compound; space group; system; functional; remark; result; experiment
CrW2Se2S4; R3m; -; r2SCAN+rVV10; -; "∂E_g/∂p -32.5 meV/GPa; calculated derivative of the band gap with respect to ln V 1.21 eV; calculated derivative of the smallest direct gap with respect to ln V -0.73 eV; slope of ln(magnetic moment) vs. ln(volume) 0.64; bulk modulus under hydrostatic loading 37.3 GPa"; -
tetragonal strontium tin oxide; -; -3% biaxial strain in the (001) plane; DFT-HSE06; -; average volume per atom 13 Å^3/atom; unstrained SrSnO3 (Pnma): volume 13.07 Å³/atom (diffraction)
Ag₇ZnF₁₂; R-3; -; DFT-r2SCAN; metallic, and in good metals electrons carry most of the heat; "Pugh's ductility index (B/G) 2.97; v_l 2.74 km/s; v_t 1.32 km/s; average acoustic velocity 1.49 km/s; Debye temperature θ_D 162 K; minimum phonon thermal conductivity 0.40 W/mK"; -
SnGe₄O₉; C2; electron carriers; HSE06 + spin-orbit coupling; -; "thermopower S with 1e+18 carriers/cm³ at 900 K -778 μV K⁻¹; thermopower S with 1e+19 carriers/cm³ at 900 K -580 μV K⁻¹; thermopower S with 1e+20 carriers/cm³ at 900 K -382 μV K⁻¹; thermopower S with 1e+21 carriers/cm³ at 900 K -187 μV K⁻¹"; -
Zr3N4; Pnma; -; DFT-HSE06; -; calculated energy gap 2.0 eV; band gap 1.8 eV (optical absorption)
inverse Heusler Ti₂CoGe; -; -; SevenNet-0 (machine-learned potential); without LO-TO splitting; highest Γ-point phonon frequency 215 cm^-1; -
KNaNdTaO₅; P4/nmm; -; DFT-r2SCAN; -; "Pugh's ductility index (B/G) 2.04; v_l 4.92 km/s; v_t 2.68 km/s; average acoustic velocity 2.99 km/s; Debye temperature θ_D 360 K; minimum phonon thermal conductivity 0.94 W/mK"; -
DyPd2Ga; Pnma; -; DFT-r2SCAN; -; worst-axis ρ_0λ 22.1 ×10⁻¹⁶ Ω m²; -
zinc nickel cyanide (ZnNi(CN)₄); P4₂/mcm; -; DFT-r2SCAN; -; density 2.13 g/cc; -
CdMg₃ZnS₂Te₃; Cm; -2.4% biaxial strain in the (001) plane; DFT-PBEsol; doubtful; "⟨ε_∞⟩ 6.244; long-wavelength refractive index n_∞ averaged over polarisation directions 2.499"; -
Au₅ZnSb; P4/mmm; -; DFT-r2SCAN; -; "ε_1 at 633 nm -16; imaginary dielectric function ε_2(633 nm) 12"; -
MgGeSe₃; P2₁/m; -; r2SCAN+rVV10 shifted to the HSE06 gap; -; "calculated energy difference ΔE (absorption onset minus band gap) 0.13 eV; direct absorption edge (α = 10 μm⁻¹) 2.56 eV; 589 nm absorption coefficient due to k-conserving transitions 2.0 per μm; limiting efficiency of a 0.5-micrometre-thick solar cell based on the direct absorption spectrum 27.4 %"; -
C₄Te₆; P2₁/c; at 4 GPa; rVV10; -; "longest Te–neighbour distance in the first coordination sphere 2.134 Å; ΔV/V_0 -13.81 %"; -
Rb₃PdH₅; P4/mbm; -; r2SCAN with HSE06 band edges; only lower bounds; n-type Fermi-level limit below the conduction band edge 0.32 eV; -
SrMg2GaSi; I4mm; -; DFT-r2SCAN; -; avg. Im ε_inter for λ from 800 to 2500 nm 11; -
Sc₂Au; P-62m; -; DFT-r2SCAN; -; "interband contribution to ε_2 at 0.5 eV 43; interband contribution to ε_2 at 0.75 eV 34; interband contribution to ε_2 at 1 eV 37; interband contribution to ε_2 at 1.25 eV 31; interband contribution to ε_2 at 1.5 eV 24; interband contribution to ε_2 at 2 eV 11"; -